tetragonal HfTiCN (P4/mmm, no. 123) | DFT-PBEsol | lowest optical phonon at the zone centre (negative if imaginary) 227.1 cm⁻¹ | resistivity from phonons at 300 K (in the basal plane) 14.60 μΩ cm | resistivity from phonons at 300 K (along c) 14.79 μΩ cm | electron-phonon coupling constant λ 0.482 | electrons' mean free path at 300 K 7.421 nm
Na2Cd2SnAs (P4mm) | DFT-r2SCAN | formation energy -0.3 eV/atom
trigonal Ni2TeO6 (P312, no. 149) | DFT-r2SCAN | largest atomic moment 1.64 μB | magnetisation 0.00 T | lead of parallel spins over the best other order -10 meV per magnetic atom
gray As, +2.4% uniaxial strain along [1-100] | r²SCAN+rVV10 | lowest optical phonon at the zone centre (negative if imaginary) 164.7 cm⁻¹
NbSe2 (P63/mmc), sheet, 4 layers | DFT (LDA) | work function 5.9 eV; vs experimental value: NbSe2 (P63/mmc): work function = 5.9 eV
CsBiS2 (P21/c) | DFT-r2SCAN | formation energy -0.9 eV/atom
low quartz (SiO2), at 4 GPa | DFT-PBEsol | lowest optical phonon at the zone centre (negative if imaginary) 140.6 cm⁻¹ | mean lattice thermal conductivity at 300 K 10.09 W/(m K) | lattice thermal conductivity across the c axis at 300 K 6.939 W/(m K) | lattice thermal conductivity along the c axis at 300 K 16.39 W/(m K) | mean lattice thermal conductivity at 300 K with a single isotope of each element 10.12 W/(m K); vs experimental value: SiO2 (quartz, P3121) at ambient pressure: thermal conductivity = 7.6 W/(m K) (293 K), thermal conductivity = 6.69 W/(m K) (single crystal, in the basal plane, 273 to 290 K), thermal conductivity = 12 W/(m K) (along c, 323 K)
Cu3Au (Fm-3m) | DFT-PBE | volume 14 Å³/atom; vs experimental value: Cu3Au (Pm-3m): volume = 13.08 Å³/atom (diffraction)